Mo2MnRu3Zn2 (space group Pn-3m, no. 224); r2SCAN meta-GGA; maximum on-site magnetic moment 3.37 μ_B; spontaneous magnetization 0.00 T; absolute value of the spin polarization at E_F 0.00 %; ferromagnetic stabilization energy relative to the lowest competing magnetic order -111 meV per magnetic atom
CsEuSiS4 (space group P212121, no. 19), evaluated at temperature T = 600 K; r²SCAN+rVV10; intragrain lattice thermal conductivity along a for a grain size of 100 nm 0.45 W/(m K); lattice thermal conductivity along the b axis within a single 100 nm grain 0.61 W/(m K); intragranular κ_lat along the c axis (grain size 100 nm) 0.28 W/(m K)
ZrFe2Pd9 (space group P4/mmm, no. 123); PBEsol+SOC; N(E) within ~0.4 eV of E_F 0.867 states/eV per atom; largest atomic spin magnetic moment 3.299 μ_B; maximum absolute site-resolved orbital moment m_orb 0.076 μ_B
vertical MoTe2/GaS heterostructure of monolayers; r²SCAN+rVV10; binding energy E_b 14.39 meV/Å^2; interfacial distance 3.732 Å; interface dipole 0.028 eV
Al-on-Ga substitutional defect at the interface of InAs on (001)-oriented GaSb, 1.33×10¹⁴ cm⁻²; r2SCAN meta-GGA; energy of segregation to the interface from within GaSb -0.02 eV; shift of the VBO and CBO (InAs − GaSb) -0.01 eV
γ-Ti3O5; r²SCAN+U; mean atomic volume 10.9 A^3/atom; vs lab value: volume 10.68 Å³/atom (300 K, diffraction)
Ti2PdN (space group R3m); r2SCAN meta-GGA; plasma frequency ω_p 3.31 eV; rms band velocity at the Fermi level 2.64 ×10⁵ m/s; resistivity–mean free path product (ρλ) 13.0 ×10⁻¹⁶ Ω m²; ω_p,min 2.08 eV; ħω_p (max) 3.78 eV; ρλ product along the best axis 10.2 ×10⁻¹⁶ Ω m²
CsCuBrF2 (space group Cmcm, no. 63); r²SCAN+U; mean atomic volume 21.8 A^3/atom